DFT results

| compound | symmetry | case | method | remark | result | experiment |
|---|---|---|---|---|---|---|
| K5In3F14 | P4/mnc, No. 128 | - | r2SCAN | - | electrons per atom (filled shells, K 3p) 6.0; band centre from the valence band top (filled shells, K 3p) -9.19 eV; electrons per atom (filled shells, In 5s) 0.4; band centre from the valence band top (filled shells, In 5s) -3.87 eV; electrons per atom (filled shells, In 5p) 0.5; band centre from the valence band top (filled shells, In 5p) -2.22 eV | - |
| film of monoclinic LuNbO4(22-1) on rhombohedral Ca2PI(0001) | - | - | r²SCAN+rVV10 with HSE06 band edges | - | valence offset (film less substrate) -2.87 eV; conduction offset (film less substrate) 0.01 eV | - |
| Fe7Sb10O18Cl8 | P-1, No. 2 | - | r²SCAN+U+rVV10 | - | energy above hull 0.0 meV/atom; density 4.77 g/cm³; formation energy with spin-orbit coupling -1.442 eV/atom | - |
| BaGe2Br6 | C2/m, No. 12 | lattice parameters set to PbGe2Br6 values | evGW0@r²SCAN | - | theoretical band gap 3.9 eV | - |
| amorphous Ge0.21Sb0.29S0.5 | - | - | r²SCAN with HSE06's shift | a learned potential made the glass | refractive index at 1550 nm 3.104 | - |
| Nb2O5 | C2/m, No. 12 | +1.12% [100]/[010] shear strain | DD-r²SCANH | - | theoretical band gap 5.1 eV | unstrained Nb2O5 (phase not stated): band gap 3.48 eV |
| Cs2KLiTe2 | Ibam, No. 72 | - | r²SCAN+rVV10 shifted to the HSE06 gap | - | refractive index at 589 nm (along a) 2.19; refractive index at 589 nm (along b) 2.19; refractive index at 589 nm (along c) 2.17 | - |
| Cu2AsO4 | I41/amd, No. 141 | - | r2SCAN | - | formation energy -1.0 eV/atom | - |
| K2HfBr4Cl2 | C2/m, No. 12 | - | r²SCAN+rVV10 | - | nearest neighbours (Hf–Cl) 2.43 Å; nearest neighbours (Hf–Br) 2.61 Å; nearest neighbours (K–Cl) 3.15 Å | - |
| MnGeSe3 | R-3, No. 148 | at a temperature of 600 K | r²SCAN+rVV10 | metallic, and in good metals electrons carry most of the heat; the lattice part leaves out scattering by electrons, so may be too high | lattice thermal conductivity 1.8 W/(m K); isotopically pure lattice thermal conductivity 1.8 W/(m K); lattice thermal conductivity in 100 nm grains 1.6 W/(m K); lattice thermal diffusivity 1.0 mm²/s; isochoric heat capacity 1.79 MJ/(m³ K); heat capacity weighted anharmonic linewidth percent of frequency 4.8 | - |
| film of cubic RbCl(100) on trigonal SnS2(0001) | - | - | r²SCAN+rVV10 with HSE06 band edges | - | valence offset (film less substrate) 0.235 eV; conduction offset (film less substrate) 4.24 eV | - |
| BaEuI2F2 | P4mm, No. 99 | - | r²SCAN+rVV10 shifted to the HSE06 gap | - | refractive index at long wavelengths 1.87; electronic permittivity 3.50; refractive index at 589 nm 1.91; birefringence at long wavelengths 0.030; birefringence at 589 nm 0.031; Abbe number 32 | - |
| HfNiAl | P-62m, No. 189 | - | r2SCAN | - | colour CIELAB (L*) 80; colour CIELAB (a*) -1; colour CIELAB (b*) 2; colour CIELAB (C*) 2 | - |
| YMg3Co | P21/m, No. 11 | - | r2SCAN | - | largest spin moment within a sphere 1.27 μB | - |
| 2H-AgInO2 | P63/mmc | electrons | HSE06 with spin–orbit coupling | - | Seebeck coefficient at 900 K (doping 1e+18 per cm³) -497 μV/K; Seebeck coefficient at 900 K (doping 1e+19 per cm³) -302 μV/K; Seebeck coefficient at 900 K (doping 1e+20 per cm³) -130 μV/K | - |
| Al2BiSb2 | P3m1, No. 156 | - | r2SCAN | - | formation energy -0.2 eV/atom | - |
| kesterite Ag2ZnSiS4 | - | (001) biaxial strain, ε = -4.5% | PBEsol | - | theoretical band gap 1.7 eV | unstrained Ag2ZnSiS4 (Pc): optical gap 3.28 eV (at an unstated temperature, by diffuse reflectance spectroscopy) |
| Ca4NiO6 | R-3c, No. 167 | Ni self-interstitial (Ni_{i}), chemical potential limit: equilibrium with host decomposition phases | r²SCAN with HSE06 band edges | further charges may be stable | formation energy with Fermi level at valence band top (charge +1) 2.35 eV; formation energy with Fermi level at valence band top (charge 0) 4.83 eV | - |
| La2P3N7 | C2/c, No. 15 | at a temperature of 300 K | r2SCAN | - | median free path (heat carriers) 140 nm; median speed (heat carriers) 3.8 km/s; median lifetime (heat carriers) 27 ps | - |
| Li2HfP2 | P-3m1, No. 164 | - | LAK | - | theoretical band gap 0.2 eV | - |
| Rb3HgNp2O9 | P-3m1, No. 164 | - | HSE06 | - | theoretical least direct gap 2.47 eV | - |
| BaBi2Al2O7 | R32, No. 155 | - | HSE06+BSE | - | binding energy of the lowest direct exciton 0.761 eV; energy of the lowest bright exciton 3.919 eV; refractive index at 589 nm with excitons 2.022 | - |
| MnRh3Sb4 | Pmc21, No. 26 | - | r²SCAN+rVV10 | the magnetic order is undecided | net magnetic moment 0.5 μB/atom | - |
| Fe3PdO | Pm-3m, No. 221 | - | PBEsol | - | formation energy -0.3 eV/atom | - |